Simulation summary

Within PET-OMAD-S (machine-learned potential), rhombohedral Zr2TiB6 [R-3m] is found to have a transverse speed of sound in a polycrystal of 6.100 km/s and an elastic Debye temperature of 939.4 K.

Within HSE06, monoclinic NdB3O6 [C2/c] (remark: 4f levels left out) is found to have a calculated band gap of 7.38 eV.

Within r2SCAN+rVV10, orthorhombic Li2CaI4 [Pmn21] is found to have a density of 3.73 g/cm³, an energy above competing phases of 41 meV/atom and a cohesive energy of 3.14 eV/atom.

tetragonal BeZnS2 [P-4m2] (-3.6% uniaxial strain parallel to [001]) was studied in SCAN, where its hole mass (harmonic mean over directions) equals 0.453 m_e, its energy relative to the unstrained cell equals 6.164 meV/atom and its uniaxial stress, positive in tension equals -3.072 GPa.

Within r²SCAN, monoclinic Ba2CaUO6 [P21/c] is found to have a net moment of 0.00 μB/atom.

rhombohedral Ca2AgAl3 [R-3m] was studied in r²SCAN, where its net moment equals 0.00 μB/atom.

Within PBE, rhombohedral CaCdC2O6 [R-3] is found to have a hole mass (harmonic mean over directions) of 2.141 m_e.

rhombohedral Zn3TeO6 [R3] was studied in r2SCAN+rVV10, where its hole mass in the heaviest direction equals 6.66 mₑ, its holes' distance to the next band at their edge equals 0.11 eV, its least vertical distance from the electrons' band to the next, near its edge equals 4.30 eV, its holes' least distance to the next band, among the states near their edge equals 0.00 eV, its distance from the electrons' edge to the other spin's equals 0.00 eV and its distance from the holes' edge to the other spin's equals 0.00 eV.

In the lab, KH (Fm-3m) shows a volume of 23.15 Å³/atom (diffraction). rock-salt KH was studied in PBE, where its volume equals 23.1 Å³/atom.

orthorhombic Y2BeO4 [Pnma] was studied in r²SCAN, where its density equals 4.58 g/cm³, its energy above competing phases equals 29 meV/atom and its cohesive energy equals 6.93 eV/atom.

trigonal Mo2In7C [P-3m1] was studied in r²SCAN, where its density equals 7.91 g/cm³, its energy above competing phases equals 88 meV/atom, its cohesive energy equals 3.54 eV/atom and its states at Fermi level equals 0.46 per eV per atom.

monoclinic BiCl [C2/m] was studied in r2SCAN+rVV10, averaged at 300 K, where its mean hole mass equals 0.44 mₑ.

A sheet of HfTiN2Cl2 [P21/m] (2 layers) was studied in PBE+D3(BJ), where its cleavage energy equals 0.26 J/m2.

cubic RhCuAl2 [Fm-3m] was studied in PBEsol, where its density of states within about 0.2 eV of the Fermi level equals 0.351 states/eV per atom, its mean Fermi velocity equals 8.470 10⁵ m/s, its shear modulus (Hill average) equals 55.27 GPa, its Young's modulus (Hill average) equals 149.6 GPa, its elastic constant C11 equals 197.5 GPa and its elastic constant C12 equals 156.6 GPa.

A freestanding sheet of monoclinic Bi4Sb2Te9 [C2/m] (thickness 1 layer) was studied in HSE06@PBE, where its calculated smallest direct gap equals 1.490 eV.

In the lab, Rb (Im-3m) shows a volume of 88.14 Å³/atom (77 K, diffraction). Rb [I4/mmm] was studied in PBEsol, where its volume equals 86.2 Å³/atom.

Within r²SCAN, half-Heusler TaFeSb (temperature: 300) is found to have a lattice thermal conductivity in its best direction at 300 K by the Boltzmann equation in r2SCAN of 31.45 W/(m K), a lattice thermal conductivity in its worst direction at 300 K by the Boltzmann equation in r2SCAN of 31.45 W/(m K), a ratio of the best direction's lattice thermal conductivity to the worst's at 300 K by the Boltzmann equation in r2SCAN of 1.00, a mean lattice thermal conductivity with one isotope of each element at 300 K by the Boltzmann equation in r2SCAN of 31.73 W/(m K), a mean width of the phonons, as a share of their frequency, at 300 K by the Boltzmann equation in r2SCAN of 0.4 % and a share of the lattice thermal conductivity that is tunnelling between modes at 300 K by the Boltzmann equation in r2SCAN of 0.0 %.

Within r2SCAN+U+rVV10, cubic CrTi3O6 [Ia-3] is found to have a net moment of 0.60 μB/atom.

CsCaBi [P4/nmm] was studied in TASK, where its calculated excess of the least direct gap over the band gap in TASK equals 0.14 eV.

Within PBEsol, tetragonal NbRuRhAl [P4mm] is found to have a density of states within about 0.2 eV of the Fermi level of 0.638 states/eV per atom, a mean Fermi velocity of 4.040 10⁵ m/s, a shear modulus (Hill average) of 92.47 GPa, a Young's modulus (Hill average) of 244.4 GPa, an elastic constant C11 of 335.7 GPa and an elastic constant C12 of 151.8 GPa.

A neutral missing silicon atom (site 2 of 3) in trigonal HfSiC2 [P3m1] (36-atom supercell, referenced to the pure elements) was studied in PBEsol, where its defect formation energy equals 6.58 eV.

monoclinic Rb2BaCeO4 [C2/m] was studied in DD-r2SCANH with spin-orbit coupling, where its excess of the least direct gap over the band gap by DD-r2SCANH equals 0.12 eV.

tetragonal Na2PtH4 [I4/mmm] ((001) biaxial strain, ε = -1%) was studied in PBEsol, where its bulk modulus equals 27 GPa.

Within PBEsol, trigonal ScInGaN3 [P3m1] ((0001) biaxial strain, ε = +2.25%) is found to have a lattice constant a of 3.234 Å, a lattice constant c of 7.542 Å, a density of 6.598 g/cm³, a mean distance to the nearest neighbour of 2.230 Å, a shortest distance from Ga to its first shell of neighbours of 2.195 Å and a longest distance from Ga to its first shell of neighbours of 2.207 Å.

orthorhombic HfPdGe [Pnma] was studied in r²SCAN, where its density equals 11.81 g/cm³, its energy above competing phases equals -128 meV/atom, its cohesive energy equals 5.64 eV/atom and its states at Fermi level equals 0.05 per eV per atom.

vacancy-ordered double perovskite K2TiCl6 was studied in HSE06, where its calculated band gap equals 3.39 eV.

β-Li3PS4 was studied in r²SCAN, where its density equals 1.85 g/cm³, its energy above competing phases equals 22 meV/atom and its cohesive energy equals 3.55 eV/atom.

orthorhombic Li2ReO4 [Cmce] was studied in r²SCAN, where its lead of parallel spins over the best other order equals -60 meV per magnetic atom.

Within HSE06, Cs2Zn3S4 [Ibam] is found to have an energy of formation of -1.11 eV/atom.

Within MEAM (force field), β-PdCu ((001) biaxial strain, ε = -2.4%) (remark: without LO-TO splitting) is found to have a top optical phonon of 184 cm-1.

Within r2SCAN+U, NaMnWCl6 [P312] is found to have a density of 3.57 g/cm³ and an energy above competing phases of -7 meV/atom.

monoclinic Ag2TeI6 [C2] was studied in HSE06, where its calculated least direct gap equals 2.03 eV.